formula; symmetry; case; functional; remark; result; experiment
ZnMn4S8; F-43m; -; r²SCAN; metallic, and in good metals electrons carry most of the heat; "ratio of bulk to shear moduli (K/G) 2.25; longitudinal sound velocity v_L 5.22 km/s; S-wave velocity V_S 2.76 km/s; mean sound velocity v_m 3.08 km/s; Debye temperature (Θ_D) 346 K; κ_L,min 0.85 W/(m K)"; -
Fe2Ge2Y; I4/mmm, No. 139; -; r²SCAN; -; "PDOS(E_F) of yttrium 4d orbitals per eV per atom of Y 0.35; PDOS(E_F) of iron 3d orbitals per eV per atom of Fe 0.41; PDOS(E_F) of germanium 4s orbitals per eV per atom of Ge 0.015; PDOS(E_F) of germanium 4p orbitals per eV per atom of Ge 0.16"; -
CdF6Ni; R-3, No. 148; -; PET-OMat-S (machine-learned potential); -; minimum optical phonon frequency ω_min at the Γ point (imaginary modes negative) 99.51 cm⁻¹; -
B20 FeGe; P213, No. 198; -; GGA-PBE; -; spin magnetic moment of Fe 1.15 μ_B; ordered moment = 1 μB (for Fe)
Cd3O4Sr; R-3c, No. 167; -; HSE; -; calculated VBM–CBM gap 1.14 eV; -
alpha-O2Te; -; Li_i, under the most favorable growth conditions for the defect; r²SCAN with HSE06 band edges; -; defect formation energy at the valence band maximum (q = +1) -1.13 eV; -
Zn3Sn; R-3m; -; DFT-LDA; -; "D(E) averaged from about 0.2 eV below to about 0.2 eV above E_F 0.319 states/eV per atom; mean Fermi velocity ⟨v_F⟩ 10.88 10⁵ m/s"; -
Mg3NiO4; Pm-3m; neutral O vacancy, O-rich; r²SCAN+U; -; defect formation enthalpy ΔH_f 6.05 eV; -
yttrium dihydride (110) (Fm-3m) on hafnium silicate (101) (I41/amd); -; -; r²SCAN+rVV10; this method failed a lab check: work of separation; separation work 2.21 J m⁻²; -
tetragonal scheelite bismuth orthovanadate; I4_1/a; Ce-on-Bi substitution, at the defect's most favorable μ limit; r²SCAN with HSE06 band edges; -; "defect formation energy at the valence band maximum (q = +1) -1.67 eV; defect formation energy at the valence band maximum (q = 0) 0.20 eV; defect formation energy at the valence band maximum (q = -1) 3.55 eV"; -
As2Zn; P43212, No. 96; Ge_As, Wyckoff site 8b, x = 0.17, y = 0.69, z = 0.45; DD-RSH-CAM; -; "trap level E_t − E_v (1+/0) 0.19 eV; trap depth E_c − E_t (1+/0) 1.54 eV; trap level E_t − E_v (0/1−) 0.62 eV; trap depth E_c − E_t (0/1−) 1.10 eV"; -
Mg2Cd3O5; Imm2; -; rev-vdW-DF2; -; volume per atom 14.6 Å^3/atom; -